Calculated properties

CaSc2Cu9 (R-3m) by r2SCAN => ε′(633 nm) -11, absorptive part ε2 of the complex permittivity for 633 nm light 12
Bi3 La4 Te1 (Cmmm, no. 65) by MS-PBEl => near-Fermi-level density of states (DOS, window half-width ≈ 0.4 eV) 0.339 states/eV per atom
Cu3 Fr1 O2 (P-3m1, no. 164) by r2SCAN => electron density-of-states effective mass 1.8 m₀, effective conduction band density of states (300 K) 5.9e+19 per cm³, energy distance from the lowest conduction band to the next 0.98 eV, hole effective mass 1.2 m₀, DOS effective mass m*_DOS (holes) 2.9 m₀, valence band effective density of states Nv at 300 K 1.2e+20 per cm³
Cr1 Mn2 V1 (P4/mmm, no. 123) by r2SCAN => bare plasma frequency ωpl 4.88 eV, Fermi velocity vF (rms) 6.12 ×10⁵ m/s, ρ0λ product 13.3 ×10⁻¹⁶ Ω m², minimum unscreened plasma frequency 4.84 eV, largest intraband plasma frequency 4.90 eV, product of resistivity and electron mean free path along the most favourable axis 13.0 ×10⁻¹⁶ Ω m²
Cr1 Na1 O6 Si2 (C2/c, no. 15), (110) face, O-terminated, with CrO beneath, from the bulk band edges by HSE06 => E_vac − E_VBM 7.6 eV
Ba2VN3 (Cmce) by r2SCAN (remark: without LO-TO splitting) => highest optical phonon frequency at Γ 913 1/cm
Al1 Cr1 O6 Sb1 (P42nm, no. 102), at 600 K by r²SCAN+U => a-axis κph within one 100 nm crystallite 6.2 W/m-K, κL along b in a single 100 nm grain 6.2 W/m-K, intragrain lattice thermal conductivity along c for a grain size of 100 nm 6.0 W/m-K
K4 O4 Ru1 (I4/m, no. 87) by HSE06 => calculated band-gap energy 2.2 eV
In2 S1 Se2 (C2/m, no. 12) by r²SCAN+rVV10 => phonon free energy Fph(50 K) 26 meV per atom, phonon free energy Fph(100 K) 21 meV per atom, phonon free energy Fph(200 K) -3 meV per atom, phonon free energy Fph(298 K) -38 meV per atom, phonon free energy Fph(600 K) -187 meV per atom, phonon free energy Fph(1000 K) -446 meV per atom
Cu4Sn7S16 (R3m) by r2SCAN => calculated lowest direct bandgap 0.28 eV, calculated band gap with SOC 0.06 eV; vs expt.: Cu4Sn7S16 (rhombohedral, R-3m): band gap 0.63 eV (powder, 300 K, UV-Vis diffuse reflectance); Cu4Sn7S16 (trigonal, R-3m): band gap 0.8 eV
La1 Sr1 Tl1 Zn1 (P-1, no. 2) by r2SCAN => bulk modulus K 30 GPa
Al1 In1 Mg5 (P4/mmm, no. 123) by r2SCAN => 450 nm reflectance 80 %, 550 nm reflectance 79 %, 633 nm reflectance 78 %, 650 nm reflectance 79 %
Cu2 Ru1 W1 (Ama2, no. 40) by AM05 (remark: doubtful) => near-Fermi-level density of states (DOS, window half-width ≈ 0.2 eV) 0.668 states/eV per atom
amorphous Sb50Te50 by r²SCAN+rVV10 (remark: a learned potential made the glass) => harmonic lattice specific heat CV at 500 K 0.198 J/g·K, harmonic lattice specific heat CV at 600 K 0.199 J/g·K
SrZrRh (P4/nmm) by r2SCAN => PDOS(EF) of strontium 4d orbitals per eV per atom of Sr 0.72, PDOS(EF) of zirconium 4d orbitals per eV per atom of Zr 1.49, PDOS(EF) of rhodium 4d orbitals per eV per atom of Rh 0.37
Po (Pm-3m, no. 221), (210) face, terminated by half a plane of Po, with Po beneath by r²SCAN+rVV10 => outward displacement of the outermost Po atoms relative to the slab centre -0.21 Å
Ca1 Cd1 Co1 F6 (P-31c, no. 163) by HSE06 => highest Co on-site moment magnitude within atom-centered spheres 2.66 μB
Ti3In2Al (P4/mmm) by r2SCAN => unscreened Drude ħω_p 3.30 eV, lowest principal unscreened plasma frequency 1.41 eV, lowest plasmon energy 14.49 eV, total solar absorptance of an opaque surface 46 %, luminous transmittance T_lum for a 10 nm thin film 27 %, energy width ΔE of the hyperbolic window 0.00 eV
Ga2 Ge2 Sr3 (C2/m, no. 12) by r2SCAN => density of electronic states at εF 0.37 per eV per atom
Ag1 Au1 K2 P2 Rb2 (Pm, no. 6), 2 + 2 superlattice by r2SCAN => electron effective mass 0.37 m₀
rutile GeO2, iridium at the germanium position, 1 in 8 by mBEEF (remark: doubtful: it includes the strain energy of another functional's geometry) => substitution energy E_sub 3.6 eV
Hg3 Mg2 Te7 Zn2 (R3m, no. 160) by SevenNet-0+D3(BJ) (machine-learned potential) => elastic modulus C44 8.27 GPa, Poisson's ratio (Voigt–Reuss–Hill average) 0.394, longitudinal wave velocity of the polycrystalline aggregate 2.966 km/s, transverse acoustic velocity vT in polycrystalline form 1.242 km/s, Debye temperature (elastic) 131.2 K
Ba1 La2 Ni1 O5 (Immm, no. 71), (100) face, Ba1 La2 Ni1 O5-terminated, with Ba1 La2 Ni1 O5 beneath by r²SCAN+U => sphere-integrated magnetisation of the outermost nickel atoms 1.58 μB
Cd1 K2 O12 Pu3 (P2/c, no. 13) by r²SCAN shifted to the HSE06 gap => calculated energy difference ΔE (absorption onset minus band gap) 0.04 eV, direct absorption onset at α = 10 μm⁻¹ 3.42 eV, direct optical absorption coefficient α at λ = 589 nm 0.00 per μm, ideal solar conversion efficiency of a 0.5 micron thick PV cell without phonon-assisted absorption 8.7 %
Al2 Ca1 Ge2 O8 (P-3, no. 147) by r2SCAN => electron mass m* in the basal (ab) plane 0.44 m₀, electron effective mass along [001] 0.49 m₀
Ag2ZnPbTe4 (I-4) by GAM => formation energy from the elements -0.1 eV/atom
Cu5 In1 Ti3 Zn1 (R3m, no. 160) by r2SCAN (remark: the magnetic order is undecided) => largest atomic magnetic moment 0.45 μB, saturation magnetization 0.00 T, magnitude of the spin polarisation P at the Fermi energy 0.00 %, magnetic energy difference ΔE = E_other − EFM (lowest-energy other order) -1 meV per magnetic atom
Ac1 La1 Sb4 Th2 (P2/m, no. 10) by r²SCAN+rVV10 => product of resistivity and electron mean free path along the least favourable axis 23.7 ×10⁻¹⁶ Ω m²
Li3 O4 Pa1 (I4/mmm, no. 139) by r2SCAN => electric field gradient Vzz at Pa -4.66 ×10²¹ V/m², protactinium electric field gradient (EFG) asymmetry parameter 0.00
F4 Hg1 Sr1 (P4/mmm, no. 123) by r2SCAN => E_above_hull 11 meV per atom, cohesive energy (E_coh) 3.88 eV/atom, theoretical density 6.64 g/cm³, ΔHf (incl. SOC) -2.905 eV/atom
B1 Bi1 S4 Sn1 (P21, no. 4), silicon at the boron position by r²SCAN+rVV10 with HSE06 band edges => ZPL (h⁺ capture at q = 0) 1.25 eV, Franck-Condon shift dFC for capture of a hole by a center of charge 0 0.64 eV, average phonon energy ⟨ħω⟩ for hole trapping at a defect of charge 0 20 meV, Huang–Rhys factor (lower bound) for hole capture in the 0 charge state 32.9, classical NMP hole-capture barrier (initial charge state 0) 0.14 eV, luminescence band maximum for radiative capture of a hole by the defect with charge 0 0.61 eV
Ag8 Ca1 Cu4 (I4/mmm, no. 139) by r2SCAN => calculated band-gap energy 0.0 eV